When Ca₅Pt₂Ga (#140) is calculated with r2SCAN, the bulk modulus is 44 GPa.

When SnSb₄As₃ (#160) is calculated with r²SCAN, from the Fermi surface, the ⟨ω_p⟩ is 3.27 eV.

When N on Al's site in ScAl3N4 (Cm) (site 2a at 0.49 0 0.49, in the growth that favours it most) is calculated with r²SCAN with HSE06 band edges, the defect formation energy of the +2 charge state for E_F at the valence band edge is 3.53 eV, the defect formation energy of the +1 charge state for E_F at the valence band edge is 5.36 eV, the defect formation energy of the 0 charge state for E_F at the valence band edge is 6.80 eV, the defect formation energy of the -1 charge state for E_F at the valence band edge is 9.71 eV, the defect formation energy of the -3 charge state for E_F at the valence band edge is 17.20 eV and the defect formation energy of the -4 charge state for E_F at the valence band edge is 21.82 eV.

When Ca2RhCuN (P4/mmm) is calculated with HSE06, the V/N is 18.8 A^3/atom.

We ran r²SCAN+rVV10 on WO₂F₂ (#63) (at 600 K) and found that its phonon thermal conductivity along the a axis is 4.9 W/m·K, its lattice thermal conductivity κ_l in the b direction is 4.8 W/m·K and its lattice thermal conductivity along the c axis is 0.99 W/m·K.

When Ni8RhIr2 (C2/m) is calculated with r2SCAN, the unsigned on-site spin magnetic moment (Ni, w/ SOC) is 0.85 μ_B, the unsigned on-site spin magnetic moment (Rh, w/ SOC) is 0.88 μ_B, the unsigned on-site spin magnetic moment (Ir, w/ SOC) is 0.60 μ_B and the spin contribution to the total magnetic moment with SOC is 8.37 μB per formula unit.

When a (001)-oriented surface of AlV₃O₉ (#15) (half a plane of AlO termination above O) is calculated with r2SCAN, the perpendicular relaxation of the outermost oxygen atoms away from the slab's central plane is -0.18 Å and the perpendicular relaxation of the outermost aluminum atoms away from the slab's central plane is -0.74 Å.

We ran r2SCAN on La₃Ir₂Pd₂Ge₄ (#71) and found that its 5d-projected local density of states at the Fermi level per eV per lanthanum atom is 0.87, its 4f-projected local density of states at the Fermi level per eV per lanthanum atom is 0.092, its 5d-projected local density of states at the Fermi level per eV per iridium atom is 0.31, its 4d-projected local density of states at the Fermi level per eV per palladium atom is 0.21, its 4s-projected local density of states at the Fermi level per eV per germanium atom is 0.017 and its 4p-projected local density of states at the Fermi level per eV per germanium atom is 0.43.

When MgCr₂C (#164) is calculated with r2SCAN, the max. atomic moment is 2.13 μ_B, the saturation magnetic polarisation J_s is 0.00 T, the abs(P(E_F)) is 0.00 % and the E(lowest non-FM order) − E(FM) is -128.8 meV per magnetic atom.

When a Ge-on-Hg antisite defect in Hg₂Ge₂AsP₃ (#5) (in the growth that favours it most) is calculated with r²SCAN with HSE06 band edges, the defect formation energy with E_F halfway between the VBM and CBM is 0.56 eV.

When the interface between crystalline Pt and a-HfO₂, with 2 O/nm² at the interface is calculated with r2SCAN (remark: a learned potential made the glass), the vacuum work function of the electrode cleaved from the insulator is 6.240 eV and the W_sep (unrelaxed) is 1.778 J m-2.

We ran r²SCAN+U on Tl₂NiCl₃F (#71) and found that its m_h* along b is 0.42 m₀ and its effective mass of holes in the a direction is 0.58 m₀.

We ran r2SCAN on a (112)-oriented surface of Ni₂CuSi (#139) (no spin) and found that its γ_surf is 1.62 J m-2.

We ran r²SCAN+rVV10 on K₂CuCrS₄ (#70) and found that its ρλ along the worst axis is 626 ×10⁻¹⁶ Ω m² and its degree of spin polarization of the current is 100 %.

We ran r2SCAN on Ho₂AuZn₁₆ (#160) and found that its shear modulus is 56 GPa and its E-modulus is 141 GPa.

When ScNiSn (#62) is calculated with r2SCAN, the formation energy per atom is -0.65 eV per atom.

We ran r2SCAN on Y₂RhIr₃P₄ (#115) and found that its V/N is 16.1 A^3/atom.

We ran r²SCAN+rVV10, corrected for spin-orbit coupling on A15 Nb₃Pb and found that its formation energy per atom is 0.00 eV per atom. When it is measured, the formation enthalpy is -41.6 kJ/mol (high-temperature direct synthesis calorimetry).

When IrSe2 (Pnma) is calculated with revPBE, the formation energy per atom is -0.26 eV per atom.

When a F-for-O substitution in BaZrO₃ (#140) (site 4a at 0 0 0.25, in the growth that favours it most) is calculated with r²SCAN with HSE06 band edges (remark: further charges may be stable), the defect formation energy of the +1 charge state for E_F at the valence band edge is -3.72 eV and the defect formation energy of the 0 charge state for E_F at the valence band edge is 0.97 eV.

We ran AM05 on CeSn₃ (#221) and found that its isotropic shear modulus is 38.4 GPa, its polycrystalline elastic modulus E is 97.5 GPa, its aggregate Poisson's ratio is 0.269, its elastic stiffness c11 is 107 GPa, its elastic stiffness c12 is 51.9 GPa and its elastic stiffness c13 is 51.9 GPa. When CeSn3 (Pm-3m) is measured, the Young's modulus is 69 GPa (nanoindentation) and the C11 is 81 GPa.

We ran r²SCAN with HSE06 band edges on a C-for-N substitution in LiBa₂ReN₄ (#11) (site 2e at 0.38 0.25 0.63) and found that its no-phonon line energy for electron trapping by the defect in charge state 0 is 1.53 eV, its reorganization energy for electron capture by the q = 0 defect is 0.42 eV, its average vibrational quantum for electron capture by a centre of charge 0 is 59 meV, its HR factor S, lower limit (e⁻ capture, charge state 0) is 7.1, its classical NMP barrier (e⁻ capture, initial charge state 0) is 0.73 eV and its E_em (radiative e⁻ capture, initial charge 0) is 1.11 eV.

We ran r2SCAN on MgHfIrCu (#216) and found that its average Bader charge of Mg is 1.60 e, its average Bader charge of Hf is 1.65 e, its average Bader charge of Ir is -2.48 e and its average Bader charge of Cu is -0.77 e.

We ran r²SCAN+SOC on cubic BaFeO₃ and found that its DOS near E_F (about ±0.2 eV) is 0.138 states/eV per atom, its largest local magnetic moment (spin contribution) is 3.444 μ_B and its maximum absolute m_orb over all atomic sites is 0.016 μ_B.

When conduction electrons in CdC₆O₄Cl₂·3H₂O (#15) is calculated with HSE06 + SOC, the thermopower at room temperature for a doping level of 1e+18 cm⁻³ is -672 μV K⁻¹, the thermopower at room temperature for a doping level of 1e+19 cm⁻³ is -474 μV K⁻¹ and the thermopower at room temperature for a doping level of 1e+20 cm⁻³ is -276 μV K⁻¹.

When a Mg-for-Ga substitution in Ag₂GaBSe₄ (#82) (in the growth that favours it most) is calculated with r²SCAN with HSE06 band edges, the defect formation energy with E_F halfway between the VBM and CBM is 0.05 eV.

When Ni5Pt3 (P4/mmm) is calculated with PBEsol, the spin-resolved e-ph coupling parameter λ (minority spin) is 0.48 and the transport EPC parameter in the minority spin channel is 0.56.

When Rh₅Ni₂ (#139) is calculated with PET-OMat-S (machine-learned potential), the formation energy per atom is 0.03 eV per atom.

We ran r²SCAN + SOC on electrons in BaAg2Se2 (P-3m1) and found that its thermopower at room temperature for a doping level of 1e+18 cm⁻³ is -259 μV K⁻¹, its thermopower at room temperature for a doping level of 1e+19 cm⁻³ is -98 μV K⁻¹ and its thermopower at room temperature for a doping level of 1e+20 cm⁻³ is -27 μV K⁻¹.

When orthorhombic GeS is calculated with r²SCAN+rVV10, the density is 4.12 g cm⁻³, the decomposition energy (negative if stable) is 20 meV atom⁻¹ and the cohesive energy E_c is 3.85 eV per atom. As measured, it has a density of 4.2 g/cm³ (orthorhombic, B16 type) and a cohesive energy of 715 kJ/mol, or 3.71 eV per atom (heats of formation).

We ran r²SCAN + SOC on conduction electrons in BaZnO₂ (#152) and found that its thermopower at 900 K for a doping level of 1e+18 cm⁻³ is -518 μV K⁻¹, its thermopower at 900 K for a doping level of 1e+19 cm⁻³ is -322 μV K⁻¹ and its thermopower at 900 K for a doping level of 1e+20 cm⁻³ is -144 μV K⁻¹.

We ran PBEsol on TiNiCu₂ (#216) (remark: without LO-TO splitting) and found that its highest Γ-point phonon frequency is 269 cm^-1.